Within DFT-r2SCAN, Ge3 Mo1 Zr4 in I4/mcm, no. 140 is found to have an average volume per atom of 18.5 A^3/atom.
Ca1 Cl4 Eu1 in Cmmm, no. 65 was studied in r2SCAN+rVV10, where its average volume per atom equals 30.0 A^3/atom.
Within r2SCAN+rVV10, Cd2 Se1 Te3 Zn2 in C2, no. 5 is found to have an average volume per atom of 29.6 A^3/atom.
Within DFT-r2SCAN, ScCoNiZn in F-43m is found to have an average volume per atom of 13.4 A^3/atom.
Within DFT-r2SCAN, Gd2 Ni2 Pb1 in Cmmm, no. 65 is found to have an average volume per atom of 21.2 A^3/atom.
Ge2 S1 Se1 in Pmc21, no. 26 was studied in rev-vdW-DF2, where its average volume per atom equals 22.2 A^3/atom.
In the lab, CsLiF2 (C2/c) shows a volume of 17.88 Å³/atom (diffraction). CsLiF2 in C2/c was studied in r2SCAN+rVV10, where its average volume per atom equals 17.2 A^3/atom.
Within DFT-r2SCAN, In2 La1 Mg3 in Immm, no. 71 is found to have an average volume per atom of 26.3 A^3/atom.
Cu2 Ge1 O3 in C2/m, no. 12 was studied in DFT-HSE06, where its average volume per atom equals 12.4 A^3/atom.
Within DFT-r2SCAN, SiBPN4 in R3 is found to have an average volume per atom of 11.7 A^3/atom.
Nb2Co in I4/mcm (+1.5% biaxial strain in the (110) plane) was studied in PET-OMAD-S (machine-learned potential), where its average volume per atom equals 15.2 A^3/atom.
Within DFT-PBE, Bi2 Cl3 Cs3 I6 in P-3m1, no. 164 is found to have an average volume per atom of 45.5 A^3/atom.
Experiment gives SnSe (Fm-3m) a volume of 27.27 Å³/atom (diffraction). SnSe in P63/mmc was studied in DFT (LDA), where its average volume per atom equals 26.6 A^3/atom.
Ba2 Ir1 Mn1 O6 in Fm-3m, no. 225 was studied in r2SCAN+U, where its average volume per atom equals 13.6 A^3/atom.
Within DFT-r2SCAN, Cs2 F6 Na1 Zn1 in Fm-3m, no. 225 (-0.5% isotropic strain within the (111) plane) is found to have an average volume per atom of 16.4 A^3/atom.
Within DFT-r2SCAN, Nb14 Pt1 Rh1 in Cmmm, no. 65 is found to have an average volume per atom of 17.5 A^3/atom.
Within DFT-r2SCAN, As4 Ni2 Pd2 Ti3 in Pm, no. 6 is found to have an average volume per atom of 15.5 A^3/atom.
Ge1 P2 Sn1 in Ima2, no. 46 was studied in DFT-r2SCAN, where its average volume per atom equals 20.2 A^3/atom.
Within DFT-r2SCAN, Hg1 Mg1 Se2 in I-42d, no. 122 is found to have an average volume per atom of 27.8 A^3/atom.
Ag4 Ga4 In1 in P42/nmc, no. 137 was studied in DFT-r2SCAN, where its average volume per atom equals 18.7 A^3/atom.
CrPt2Sn in Fm-3m was studied in MACE-MPA-0 (machine-learned potential) (remark: not the ground state), where its average volume per atom equals 17.2 A^3/atom.
Within DFT-HSE06, Cd4 Mn1 Pd5 in P4/mmm, no. 123 (collinear AFM, moments changing sign from one (100) plane to the next) is found to have an average volume per atom of 16.8 A^3/atom.
C1 Ge2 Pb1 Si2 in P3m1, no. 156 was studied in DFT-r2SCAN, where its average volume per atom equals 20.4 A^3/atom.
Within DFT-r2SCAN, O4 Si1 Ti1 in I41md, no. 109 is found to have an average volume per atom of 9.1 A^3/atom.
K1 La1 O6 Sn1 Zr1 in I-4, no. 82 (+2% isotropic strain within the (110) plane) was studied in DFT-PBEsol, where its average volume per atom equals 13.8 A^3/atom.
Sc2Pt3 in Fdd2 was studied in DFT-r2SCAN, where its average volume per atom equals 17.4 A^3/atom.
Within DFT-r2SCAN, Mg2NiAl in P63/mmc (-0.75% uniaxial strain along [1-100]) is found to have an average volume per atom of 16.6 A^3/atom.
Ga2 In4 La1 Pt1 in P4/mmm, no. 123 (-1.5% isotropic strain within the (001) plane) was studied in DFT-PBEsol, where its average volume per atom equals 22.0 A^3/atom.
Within r2SCAN+rVV10, Bi4 Hg3 Sb2 in P-1, no. 2 is found to have an average volume per atom of 30.7 A^3/atom.
Cu1 Ga5 Ti4 in P4/m, no. 83 was studied in DFT-r2SCAN, where its average volume per atom equals 15.1 A^3/atom.
Within DFT-PBEsol, Pd2PtFe5 in Cmmm is found to have an average volume per atom of 12.9 A^3/atom.
Within DFT-HSE06, Al3 Ru1 Ta2 in R-3m, no. 166 is found to have an average volume per atom of 15.2 A^3/atom.